DFT results

Calculations on alpha-aluminum trihydride with PBEsol yield a volume of 8.0 Å³ per atom. Experimentally, AlH3 (Pnnm) has a volume of 9.52 Å³/atom (293 K, diffraction).

With r2SCAN, we obtain for RbNaLi4Sb2 (space group R-3m) an energy above competing phases of 22 meV/atom.